DFT results

compound; space group; system; method; result; measured
Ba2TbSbO6; Fm-3m; -; HSE06; mean atomic volume 15.1 Å^3/atom; volume = 15.09 Å³/atom (diffraction)
ScSbTe₃; -; 2D slab, parallel-stacked bilayer, Te on top of Sb; PET-MAD-S 1.6+D3(BJ) (machine-learned potential); adhesion energy between the two layers 0.377 J m⁻²; -
hcp lutetium; -; at a pressure of 8 GPa; PBE; lowest zone-center optical phonon frequency (negative if imaginary) 78.72 cm^-1; -
Fe₄SrLiP₄; P4/mmm; -; r2SCAN; mean atomic volume 15.0 Å^3/atom; -